formula & symmetry & system & method & remark & result & observed \\
\hline
rock-salt lead polonide & - & - & r2SCAN+rVV10 and r2SCAN & - & α_e 0.301; polaron binding energy E_pol (electron) 3.5 meV; polaron effective mass m*_p (electron) 0.10 mₑ; Fröhlich electron-phonon coupling parameter for holes 0.322; hole-polaron binding energy E_b 3.7 meV; m_pol (holes) 0.11 mₑ & - \\
C8H7I2NS2 & Pna21 & - & r2SCAN+rVV10 & - & average Bader volume of C 10.8 Å3; average Bader volume of H 6.8 Å3; average Bader volume of N 11.1 Å3; average Bader volume of S 26.7 Å3; average Bader volume of I 45.4 Å3 & - \\
strontium copper oxide (Sr2Cu3O5) & Cmmm, #65 & - & r2SCAN meta-GGA & - & unit-cell edge length a 3.915 Å; cell length b 19.33 Å; c lattice constant 3.473 Å; ρ 5.634 g/cm^3; avg. NN distance r_NN 2.047 Å; minimum first-shell distance around Sr 2.615 Å & a = 3.929 Å (290 K, powder X-ray diffraction, on the paper's own axes) \\
bcc tungsten & Im-3m, #229 & W-vacancy-assisted migration of W-site Cu & r2SCAN meta-GGA & - & E_mig for 3D diffusion 1.94 eV; energy of the highest saddle point for an impurity jump 0.57 eV; activation energy for diffusion 5.36 eV; vacancy formation energy E_f 3.67 eV; impurity-vacancy binding energy (positive for attraction) 0.25 eV & - \\
aluminium telluride (Al2Te3) & I41md, #109 & +2.4% strain applied along the [110] axis & HSE06 hybrid DFT & - & mean transverse normal strain -0.906 % & - \\
PrRu4P12 & Im-3 & - & r2SCANh & 4f moments left out & magnetic moment per atom 0.03 Bohr magnetons per atom & - \\
α-hafnium molybdate & - & Nb incorporated on the Mo sublattice (NbMo) & r2SCAN+rVV10 with HSE06 band edges & - & zero-phonon energy for electron capture at a centre of charge 0 3.31 eV; Franck–Condon relaxation energy on electron trapping by the 0 charge state 1.20 eV; average phonon energy for electron capture in charge state 0 76 meV; lower limit on the Huang–Rhys factor for electron capture by a center of charge 0 15.7; classical CC-diagram barrier to nonradiative electron trapping by a defect of charge 0 0.93 eV; vertical emission energy for radiative electron capture by the 0 state 2.11 eV & - \\
B1 barium monoxide & - & - & r2SCAN with HSE06 band edges & - & p-type pinning level above the valence band edge 0.24 eV; n-type pinning energy below the conduction band minimum -0.81 eV & - \\
SrMn3HfN5 & Cmcm & - & HSE06 hybrid DFT & - & maximum on-site magnetic moment 3.55 μB; saturation magnetisation μ_0M_s 0.00 T; E(lowest non-FM order) − E(FM) -182 meV per magnetic atom & - \\
silver telluride (Ag2Te3) & R-3m, #166 & - & r2SCAN+rVV10 & - & L* (CIELAB colour) 91; a* coordinate in CIELAB color space -3; CIELAB b* 6; CIE 1976 a,b chroma 6 & - \\
cobalt palladium selenide (Co2PdSe4) & C2/m, #12 & - & PET-OMat-S (machine-learned potential) & - & mean atomic volume 18.0 A^3/atom & - \\
yttrium indium oxide (Y3InO6) & Cmc21, #36 & temp. 300 K & r2SCAN meta-GGA & - & percentage ratio of third-order to harmonic forces under classical thermal sampling 16; percentage contribution of four-phonon processes to the scattering of heat-carrying phonons 9; percentage of lattice thermal conductivity from wave-like tunnelling 13 & - \\
potassium neptunium fluoride (K2NpF8) & I4/mmm, #139 & - & r2SCAN meta-GGA & - & calculated bandgap 0.90 eV & - \\
germanium(IV) sulfide (GeS2) & P3121, #152 & under biaxial strain of +1.5% in the (0001) plane, other dimensions fixed & DFT (PBEsol) & - & frequency of the lowest Γ-point optical mode (negative values denote imaginary frequencies) 41.78 cm^-1 & - \\
lutetium gallium sulfide (Lu5GaS9) & P-1, #2 & Mg incorporated on the Lu sublattice (MgLu), 2i Wyckoff site with reduced coordinates (0.25, 0.49, 0.01) & r2SCAN with HSE06 band edges & further charges may be stable & zero-phonon energy for electron capture at a centre of charge 0 2.44 eV; Franck–Condon relaxation energy on electron trapping by the 0 charge state 0.56 eV; average phonon energy for electron capture in charge state 0 27 meV; lower limit on the Huang–Rhys factor for electron capture by a center of charge 0 21.2; classical CC-diagram barrier to nonradiative electron trapping by a defect of charge 0 1.55 eV; vertical emission energy for radiative electron capture by the 0 state 1.87 eV & - \\
titanium mercury lead boride (Ti5HgPbB8) & P3m1, #156 & - & r2SCAN meta-GGA & - & heat of formation -0.82 eV atom⁻¹ & - \\
Nb2Co3Mo intermetallic & R-3m, #166 & - & SevenNet-0 (machine-learned potential) & - & Voigt–Reuss–Hill shear modulus 59.23 GPa; isotropic Young's modulus in the Voigt–Reuss–Hill (VRH) scheme 163.0 GPa; elastic stiffness c11 317.9 GPa; elastic stiffness c12 180.2 GPa; elastic stiffness c13 170.8 GPa; elastic stiffness c33 295.2 GPa & - \\
gadolinium titanate (100)/indium niobate (010) junction & - & - & r2SCAN+rVV10 & - & interfacial work of separation 1.38 J/m²; smallest cross-interface atomic separation 2.08 Å; interface dipole potential step ΔV 0.148 eV & - \\
TiAuAl intermetallic & F-43m, #216 & - & r2SCAN meta-GGA & - & calculated bandgap 0.85 eV & - \\
yttrium nickel copper carbide (Y2NiCuC) & P4/mmm, #123 & - & r2SCAN meta-GGA & - & plasma energy 4.50 eV; root mean square (RMS) electron velocity on the Fermi surface 4.87 ×10⁵ m/s; ρ_0 × λ 12.4 ×10⁻¹⁶ Ω m²; min. plasma freq. 3.84 eV; ω_p,max 5.59 eV; electrical resistivity times electron mean free path (ρ·λ) for transport along the best axis 8.26 ×10⁻¹⁶ Ω m² & - \\
Zr2Ti2BiSb & I4mm & - & DFT (PBEsol) & - & bulk elastic modulus 120 GPa & - \\
tantalum oxynitride (TaON) & C2/m, #12 & neutral Ta vacancy defect (VTa), Ta-rich chemical potentials, position 4i, (x, y, z) = (0.19, 0, 0.8) & r2SCAN meta-GGA & - & unrelaxed defect formation energy 16.36 eV; total magnetic moment change ΔM 1 μB & - \\
amorphous Si3N4 & - & La incorporated on the Si site (LaSi), mean value for the sites sampled & HSE06 hybrid DFT & this method missed its lab check in oxides; a learned potential made the glass; only 2 of 6 sites gave a value & E_t − E_V, vertical transition 0 → -1 1.61 eV; 0 → -1 charge transition level below the conduction band bottom, atoms fixed in the relaxed structure of charge state 0 2.56 eV & - \\
SnO(SeO3) & Ima2, #46 & - & r2SCAN meta-GGA & - & VB1–VB2 splitting 0.00 eV & - \\
calcium silver titanium fluoride (CaAg2TiF8) & P2/m, #10 & - & r2SCAN meta-GGA & - & heat of formation -2.93 eV atom⁻¹ & - \\
In2TeCl & Pmmn, #59 & - & HSE06 hybrid DFT & - & calculated bandgap 0.00 eV & - \\
magnesium cadmium zinc telluride (MgCdZn2Te4) & I-42m, #121 & electrons in the conduction band & HSE06 + spin-orbit coupling & - & Seebeck coefficient at 900 K and a carrier concentration of 1e+18 cm⁻³ -400 uV/K; Seebeck coefficient at 900 K and a carrier concentration of 1e+19 cm⁻³ -217 uV/K; Seebeck coefficient at 900 K and a carrier concentration of 1e+20 cm⁻³ -118 uV/K & - \\
potassium iodide (KI4) & P1, #1 & - & r2SCAN+rVV10 & - & mean Bader charge on potassium atoms 0.83 e; mean Bader charge on iodine atoms -0.21 e & - \\
CoNiAs & Amm2 & - & r2SCAN meta-GGA & - & mean atomic volume 12.2 A^3/atom & - \\
C12H32S2Si4 & P-1, #2 & - & r2SCAN+rVV10 & - & conduction-band density-of-states effective mass 2.0 mₑ; effective density of states in the conduction band at 300 K 6.9e+19 cm⁻³; energy distance from the lowest conduction band to the next 0.27 eV; hole effective mass 4.7 mₑ; density of states effective mass of holes 8.5 mₑ; effective DOS N_v (T = 300 K) 6.2e+20 cm⁻³ & - \\
antifluorite potassium hexabromorhenate(IV) & - & - & r2SCAN+rVV10 & - & mean Bader charge on potassium atoms 0.88 e; mean Bader charge on rhenium atoms 1.48 e; mean Bader charge on bromine atoms -0.54 e & - \\
yttrium silver silicide (Y2AgSi) & Amm2, #38 & - & HSE06 hybrid DFT & - & frequency of the lowest Γ-point optical mode (negative values denote imaginary frequencies) 110.1 cm^-1 & - \\